DFT results

SrZr$_2$Se$_4$ in Cmcm, No. 63; r2SCAN+rVV10; average imaginary part of the interband relative permittivity (800–2500 nm) 8.5
TaNb$_2$As in I$\bar{4}$, No. 82; r2SCAN meta-GGA (remark: metallic, and in good metals electrons carry most of the heat); ratio of bulk to shear moduli (K/G) 2.63; longitudinal wave velocity 5.37 km/s; transverse acoustic velocity 2.70 km/s; average sound velocity 3.02 km/s; Debye temperature 348 K; lower limit of lattice thermal conductivity 0.90 W/mK
InGa$_3$Sn$_3$ in P6$_3$/m, No. 176; r2SCAN meta-GGA; real part of the dielectric constant at a wavelength of 633 nm -49; ε″(633 nm) 21
Ho3In5 in Cmcm; r2SCAN meta-GGA; σ$_{abs}$/V for a small spherical nanoparticle in water at λ = 400–700 nm 16 μm²/μm³; σ$_{abs}$/V for a small spherical nanoparticle in water at λ = 700–1350 nm 5.3 μm²/μm³
In$_3$AsS$_3$ in Cm, No. 8; r2SCAN+rVV10; C$_{11}$ 61.9 GPa; C$_{12}$ 12.1 GPa; C$_{13}$ 17.1 GPa; C$_{22}$ 77.9 GPa; C$_{23}$ 23.1 GPa; C$_{33}$ 55.8 GPa
Cr$_2$SnV$_3$(PO$_4$)$_6$ in P1, No. 1; r2SCAN+U; average Bader volume per Cr atom 10.5 Å3; average Bader volume per Sn atom 9.5 Å3; average Bader volume per V atom 7.9 Å3; average Bader volume per P atom 2.8 Å3; average Bader volume per O atom 15.1 Å3
Cu (110) [Fm$\bar{3}$m] on Sr$_3$SiO (100) [Pnma]; r2SCAN+rVV10 with HSE06 band edges (remark: this method failed a lab check: a barrier's change between two metals on one substrate); Schottky barrier Φ$_n$ 0.738 eV; Schottky barrier Φ$_p$ -0.0545 eV
Mg7Ga in I4/mmm; r2SCAN meta-GGA; formation energy per atom -0.03 eV/atom
ZrPt$_2$Zn$_3$ in P6/mmm, No. 191; r2SCAN meta-GGA; interband ε$_2$ at 0.5 eV 47; interband ε$_2$ at 0.75 eV 22; interband ε$_2$ at 1 eV 20; interband ε$_2$ at 1.25 eV 22; interband ε$_2$ at 1.5 eV 21; interband ε$_2$ at 2 eV 15
hexagonal LiIO$_3$; HSE06 hybrid DFT; clamped-ion dielectric permittivity ε(∞) 3.29; refr. index 1.81; optical birefringence 0.134; optical reflectivity at photon energies below E$_g$ 0.084; electronic polarizability volume 6.90 Å³ per formula unit; vs measured: electronic permittivity 3.61 (in the basal plane, measured optical dielectric tensor), refractive index 1.86 (single crystal), size of the birefringence 0.15 (α, single crystal, approximate, no - ne)
LaSc$_2$InN$_4$ in P4/mmm, No. 123; DFT (PBEsol); formation energy per atom -1.10 eV/atom
NbFeSb in F-43m; r2SCAN meta-GGA; volume 17.3 Å3/atom
TiO$_2$(B) in C2/m, No. 12, sulfur atom occupying an oxygen lattice site (S$_\text{O}$), 4i position, fractional coordinates 0.13, 0, 0.5; HSE06 hybrid DFT (remark: further charges may be stable); (+4/+2) thermodynamic transition level above the valence band edge 2.37 eV; (+4/+2) thermodynamic transition level below the conduction band edge 2.01 eV; (+2/0) thermodynamic transition level above the valence band edge 2.77 eV; (+2/0) thermodynamic transition level below the conduction band edge 1.60 eV
Ba$_2$Sr$_2$Bi$_3$SnO$_{12}$ in R$\bar{3}$, No. 148; r2SCAN+rVV10; calculated density 7.50 g/cc; cohesive energy per atom 4.84 eV/atom; DOS at the Fermi level 0.169 per eV per atom
Ni3PtSi4 in P21/m; r2SCAN meta-GGA; shear modulus μ 91 GPa; E 234 GPa
CaMg2Au2Al2 in R-3m; r2SCAN meta-GGA; density of states at the Fermi energy 0.37 per eV per atom
ordered BaGe$_{0.5}$Si$_{1.5}$O$_5$ in P2$_1$, No. 4, 300 K; r2SCAN meta-GGA; percentage ratio of third-order to harmonic forces under classical thermal sampling 14; percentage contribution of four-phonon processes to the scattering of heat-carrying phonons 18; Wigner coherence term as a percentage of total κ$_L$ 26
LaZrNO2 in Pmma; DFT (PBEsol); volume 14.2 Å3/atom
InSbTe$_3$ in R3m, No. 160, 300 K; r2SCAN+rVV10; phonon frequency at which cumulative κ$_{lat}$ reaches 50% of the total 29 cm⁻¹; phonon frequency at which cumulative κ$_{lat}$ reaches 90% of the total 77 cm⁻¹
CrZnAl$_2$ in I$\bar{4}$m2, No. 119, at the lattice parameters of WZnAl$_2$; LAK; computed E$_{gap}$ 0.00 eV
Zn$_2$BeO$_3$ in Imm2, No. 44, lithium atom occupying a beryllium lattice site (Li$_\text{Be}$), optimal growth conditions for forming the defect; r2SCAN with HSE06 band edges (remark: further charges may be stable); E$_{form}$ at the VBM (q = +1) 1.82 eV; E$_{form}$ at the VBM (q = 0) 1.35 eV; E$_{form}$ at the VBM (q = -1) 2.02 eV
Fe$_{23}$O$_{25}$ in P$\bar{1}$, No. 2; r2SCAN+U; formation energy per atom -1.46 eV/atom
SrIn$_2$As$_2$ in P6$_3$/mmc, No. 194; optB86b-vdW; formation energy per atom -0.64 eV/atom
Ti$_2$MoCr in P2$_1$/m, No. 11; r2SCAN meta-GGA; formation energy per atom -0.01 eV/atom
tetragonal SrZrO$_3$ in I4/mcm, No. 140; r2SCAN meta-GGA; volume 14.0 Å3/atom; vs measured: SrZrO3 (Pnma): volume 13.79 Å³/atom (diffraction)
CaTa$_2$O(P$_4$O$_{13}$)(P$_2$O$_7$) in C2/m, No. 12, titanium atom occupying a tantalum lattice site (Ti$_\text{Ta}$), 4g (0, 0.24, 0); r2SCAN with HSE06 band edges (remark: further charges may be stable); (0/-1) thermodynamic transition level above the valence band edge 1.79 eV; (0/-1) thermodynamic transition level below the conduction band edge 3.03 eV
SrMg$_5$Zn$_2$ in Immm, No. 71; r2SCAN meta-GGA; ⟨q$_{Bader}$⟩(Sr) 1.33 e; ⟨q$_{Bader}$⟩(Mg) 1.01 e; ⟨q$_{Bader}$⟩(Zn) -3.19 e
Cu$_2$IrWRe$_2$S$_8$ in I$\bar{4}$2m, No. 121; r2SCAN meta-GGA; formation energy per atom -0.56 eV/atom
CrVO4-type InPO$_4$ in Cmcm, No. 63; r2SCAN meta-GGA; calculated density 4.78 g/cc; energy above the lowest-energy combination of other phases -60 meV atom⁻¹; cohesive energy per atom 5.11 eV/atom; vs measured: density 4.9 g/cm³ (orthorhombic, 298 K)
AuIn2Te in R-3m; r2SCAN+rVV10; volume 25.7 Å3/atom
BaNi$_2$Si$_2$ (110) in Cmcm, No. 63, terminated by 2 Si over BaNi$_2$; r2SCAN meta-GGA; E$_{vac}$ − E$_F$ 4.19 eV
NaSrMnH$_6$ in F$\bar{4}$3m, No. 216; r2SCAN meta-GGA; 3d orbital population per Mn atom (occupied states) 5.8; manganese 3d band centre (filled states only, valence band top at zero) -2.61 eV; 1s orbital population per H atom (occupied states) 1.4; hydrogen 1s band centre (filled states only, valence band top at zero) -3.88 eV